Values from experiment

formula, source, volume of the unit cell [Å³]
"Li2AlRh (F-43m, Z = 4, diffraction)", experimental, 217.2
"HgS (α, cinnabar, P3121, Z = 3)", experimental, 141.4